Reported measurements

Rb4V6Te3O24 (R-3c, hexagonal axes, 222 atoms per cell, 296 K, diffraction) | measured | cell volume V 3607 Å³
CsTbSiS4 (P212121, Z = 4, powder XRD refinement) | measured | cell volume V 747.9 Å³
CrSi2 (P6222, Z = 3, single crystal, XRD) | measured | cell volume V 108.2 Å³
BeSe (cF8, F-43m, 8 atoms per cell) | measured | cell volume V 135.8 Å³